Computed values

compound; symmetry; system; theory; remark; result; lab value
ZrTaC2; P4/mmm, No. 123; (1+1) SL; r²SCAN; -; "Drude plasma energy (mean over directions) 6.509 eV; Drude plasma energy (in the basal plane) 6.384 eV; Drude plasma energy (along c) 6.754 eV; resistivity times mean free path, ρλ (mean over directions) 10.02 10⁻¹⁶ Ω m²; resistivity times mean free path, ρλ (in the basal plane) 10.39 10⁻¹⁶ Ω m²; resistivity times mean free path, ρλ (along c) 9.353 10⁻¹⁶ Ω m²"; -
PtTe; P63/mmc; -; r²SCAN; -; "Drude plasma energy (mean over directions) 7.109 eV; Drude plasma energy (in the basal plane) 6.385 eV; Drude plasma energy (along c) 8.370 eV; resistivity times mean free path, ρλ (mean over directions) 8.409 10⁻¹⁶ Ω m²; resistivity times mean free path, ρλ (in the basal plane) 10.74 10⁻¹⁶ Ω m²; resistivity times mean free path, ρλ (along c) 5.863 10⁻¹⁶ Ω m²"; -
AgAl; P3m1, No. 156; lattice fixed to that of AgIn; PBEsol; -; "Drude plasma energy (mean over directions) 7.700 eV; Drude plasma energy (in the basal plane) 7.871 eV; Drude plasma energy (along c) 7.347 eV; resistivity times mean free path, ρλ (mean over directions) 9.296 10⁻¹⁶ Ω m²; resistivity times mean free path, ρλ (in the basal plane) 8.747 10⁻¹⁶ Ω m²; resistivity times mean free path, ρλ (along c) 10.63 10⁻¹⁶ Ω m²"; -
CsCl-type IrAl; -; biaxially strained by -0.5% in the (001) plane; PBE; -; "Drude plasma energy (mean over directions) 4.340 eV; Drude plasma energy (in the basal plane) 4.269 eV; Drude plasma energy (along c) 4.479 eV; resistivity times mean free path, ρλ (mean over directions) 23.59 10⁻¹⁶ Ω m²; resistivity times mean free path, ρλ (in the basal plane) 25.43 10⁻¹⁶ Ω m²; resistivity times mean free path, ρλ (along c) 20.62 10⁻¹⁶ Ω m²"; -
bct indium; -; [001]–[100] shear strain: +4.5%; PBEsol; doubtful: the k-mesh, or the interpolation on it, may be too coarse; "Drude plasma energy (mean over directions) 10.80 eV; resistivity times mean free path, ρλ (mean over directions) 6.910 10⁻¹⁶ Ω m²"; unstrained In (I4/mmm): plasma energy = 10.9 eV (unrestricted Drude plus two-Lorentz fit)